Computed values

formula  symmetry  case  functional  remark  result  expt.
tetragonal diruthenium trisilicide  -  valence-band holes  r2SCAN+SOC  The undoped crystal's own electrons and holes change the coefficient by 10 μV/K or more up to 10¹⁸ per cm³ at 600 K and up to 10¹⁹ at 900 K, and the second set's often at heavier doping and lower temperature too. Those values hang on the gap, and on giving electrons and holes the same relaxation time. HSE06 gives these bands a gap of 0.87 eV  Seebeck coefficient α for a doping density of 1e+18/cm³ at 900 K 159 uV/K; Seebeck coefficient α for a doping density of 1e+19/cm³ at 900 K 302 uV/K; Seebeck coefficient α for a doping density of 1e+20/cm³ at 900 K 219 uV/K; Seebeck coefficient α for a doping density of 1e+21/cm³ at 900 K 103 uV/K  -
cesium gadolinium silver selenide (CsGd2Ag3Se5)  Cmcm, no. 63  -  r2SCAN+rVV10 and PBEsol  -  εs 14.7  -
Hf3NiIr2ZnAl2  Amm2  -  DFT (r2SCAN)  -  interband contribution to ε2 at 0.5 eV 93; interband contribution to ε2 at 0.75 eV 35; interband contribution to ε2 at 1 eV 21; interband contribution to ε2 at 1.25 eV 23; interband contribution to ε2 at 1.5 eV 28; interband contribution to ε2 at 2 eV 21  -
molybdenum rhodium boride (MoRh2B4)  Immm, no. 71  -  DFT (r2SCAN)  -  average interband ε₂ between 800 and 2500 nm 29  -
Zr2NbCo2  Immm  -  DFT (r2SCAN)  -  frequency of the lowest Γ-point optical mode (negative values denote imaginary frequencies) 120.9 1/cm  -
barium silver selenide (BaAg5Se4)  Immm, no. 71  -  r2SCAN+rVV10  -  Ag 4d contribution to N(EF) in states per eV per Ag atom 0.18; Ba 5d contribution to N(EF) in states per eV per Ba atom 0.14; Se 4p contribution to N(EF) in states per eV per Se atom 0.68  -
caesium nitrate (CsNO3)  P31, no. 144  -  hybrid DFT (HSE06)  -  atomic volume 18.5 Å³/atom  volume = 18.00 Å³/atom (diffraction)
Cu2HgGeSe2S2  C2  interstitial O  the study of a defect (r2SCAN, against HSE06's band edges)  -  defect formation energy E_f (EF at midgap, most favorable chemical potentials) 2.74 eV  -
Mo-Ir-Al compound MoIr2Al  P4/mmm, no. 123  -  DFT-LDA  -  average DOS within approximately ±0.2 eV of the Fermi level 0.303 states/eV per atom; Fermi velocity averaged over the Fermi surface 6.979 10⁵ m/s  -
BaSnO3(100) on InP(100), lattice match 2  -  -  r2SCAN+rVV10  -  W_sep 1.48 J/m2; shortest interatomic distance across the interface 2.16 Å; interface dipole Δ -0.238 eV  -
Ta-Nb-W compound TaNb2W  P4/mmm, no. 123  -  DFT (r2SCAN)  -  mean atoms-in-molecules (AIM) charge on Ta -0.06 e; mean atoms-in-molecules (AIM) charge on Nb 0.40 e; mean atoms-in-molecules (AIM) charge on W -0.75 e  -
SrPt6B2  P6/mmm  -  DFT (r2SCAN)  -  compression modulus 172 GPa  -
Ba3Nb2O2(PO4)4  P-1, no. 2  interstitial hydrogen atom  r2SCAN with HSE06 band edges  -  full width at half maximum of the emission band at 300 K for hole capture at charge 0 0.76 eV  -
C12H10N2O  Pc, no. 7  -  r2SCAN+rVV10  -  mean atoms-in-molecules (AIM) charge on C 0.23 e; mean atoms-in-molecules (AIM) charge on H 0.11 e; mean atoms-in-molecules (AIM) charge on O -1.24 e; mean atoms-in-molecules (AIM) charge on N -1.32 e  -
α-Ga4GeO8  C2/m  -  DFT (r2SCAN)  -  effective mass of holes at 10° to the ab-plane normal 3.4 m_e; effective mass of holes in the b direction 4.4 m_e; mh at 10° to [100] 23 m_e  -
wadeite (K2ZrSi3O9)  -  electron carriers  HSE06+SOC  -  Seebeck coefficient α for a doping density of 1e+18/cm³ at 600 K -515 uV/K; Seebeck coefficient α for a doping density of 1e+19/cm³ at 600 K -319 uV/K; Seebeck coefficient α for a doping density of 1e+20/cm³ at 600 K -148 uV/K; Seebeck coefficient α for a doping density of 1e+21/cm³ at 600 K -87 uV/K  -
tricopper silicide (Cu3Si)  Pmmm, no. 47  -  DFT (r2SCAN)  -  Si-site Vzz 2.04 ×10²¹ V/m²; ηQ(Si) 0.71  -
Ag(100) on NbP(001), lattice match 2  -  -  r2SCAN+rVV10  -  shortest interatomic distance across the interface 2.67 Å  -
BaHfAs2O8  P-3  -  DFT (PBEsol)  -  compression modulus 33 GPa  -
Ti-Pt-Li compound Ti4PtLi  P4/mmm, no. 123  -1.6% isotropic strain within the (110) plane  DFT (r2SCAN)  -  calculated band gap 0.00 eV  -
ordered Sc0.8Ga0.2N  R-3m, no. 166  -  r2SCAN+D3(BJ)  -  atomic volume 10.8 Å³/atom  -
Zr6RuTe2  P-62m  -  DFT (r2SCAN)  -  TCR at 300 K 0.35 % per K; ρ(77 K) 12 μΩ·cm; 8 nm wire resistivity at 300 K along the best of three axes 35 μΩ·cm; 300 K current-weighted mean free path of conduction electrons 3.1 nm; Drude lifetime τD at T = 300 K 6.2 fs; κel at 300 K from the Wiedemann–Franz relation 12 W/(m·K)  -
Ba-Bi compound Ba11Bi10  I4/mmm, no. 139  -  r2SCAN+rVV10  -  electronic density of states at the Fermi level N(EF) 0.20 per eV per atom  -
NbPOCl8  Pnma  -  r2SCAN+rVV10  -  distance to the convex hull 0.0 meV/atom; E_coh per atom 3.62 eV/atom; theoretical density 2.50 g/cm^3  -
ordered In0.375Ga0.625As  Pm, no. 6  neutral indium vacancy (site 1 of 3), 32-atom cell, μi = μi(pure element)  DFT (r2SCAN)  doubtful  formation energy 3.45 eV  -
tin dibromide (SnBr2)  Pnma, no. 62  -  r2SCAN+rVV10  -  distance to the convex hull 0.0 meV/atom; E_coh per atom 2.98 eV/atom; theoretical density 4.95 g/cm^3; ΔHf (incl. SOC) -0.820 eV/atom  cohesive energy = 193 kcal/mol, or 2.79 eV per atom (298 K), density = 4.923 g/cm³, formation enthalpy = -260 kJ/mol (298 K)
In-Sn-Bi compound In4Sn4Bi3  P-1, no. 2  -  r2SCAN+rVV10  -  In 5s contribution to N(EF) in states per eV per In atom 0.095; In 5p contribution to N(EF) in states per eV per In atom 0.33; Sn 5s contribution to N(EF) in states per eV per Sn atom 0.080; Sn 5p contribution to N(EF) in states per eV per Sn atom 0.43; Bi 6s contribution to N(EF) in states per eV per Bi atom 0.051; Bi 6p contribution to N(EF) in states per eV per Bi atom 0.39  -
erbium magnesium germanide (Er2MgGe2)  P4/mbm, no. 127  -  hybrid DFT (HSE06)  -  intrinsic Seebeck coefficient at 300 K with DOS scattering 4 uV/K; intrinsic Seebeck coefficient at 600 K with DOS scattering 5 uV/K; intrinsic Seebeck coefficient at 900 K with DOS scattering 5 uV/K  -
La-Zn-In compound La4ZnIn3  P4/mmm, no. 123  -  DFT (r2SCAN)  -  rigidity modulus 24.2 GPa; Young modulus 62.5 GPa; Poisson's ratio 0.29; theoretical density 6.72 g/cm^3; bulk modulus 49.9 GPa; universal anisotropy index A^U 1.7  -
Ti-Pd-Pt compound Ti3Pd2Pt3  Immm, no. 71  -  DFT (r2SCAN)  -  Pd-site Vzz 4.31 ×10²¹ V/m²; ηQ(Pd) 0.55; modulus of the palladium nuclear quadrupole coupling e²Qq/h 68.8 MHz; highest zero-field quadrupole resonance frequency of the Pd nuclei 19.6 MHz  -
strontium cobalt tantalum oxide (Sr2CoTaO6)  Fm-3m, no. 225  tungsten-for-tantalum substitution  r2SCAN with HSE06 band edges  further charges may be stable  zero-phonon line for hole capture in charge state 0 3.30 eV; relaxation energy for hole capture in charge state 0 0.67 eV; average phonon energy ⟨ħω⟩ for hole trapping at a defect of charge 0 92 meV; lower-bound Huang-Rhys factor for capture of a hole by the defect with charge 0 7.3; classical activation energy for non-radiative capture of a hole by the defect with charge 0 2.57 eV; vertical emission energy for radiative hole capture by the 0 state 2.63 eV  -
ordered Hf0.5Zr1.5PbC  P3m1, no. 156  -  DFT (r2SCAN)  -  formation energy -0.78 eV/atom  -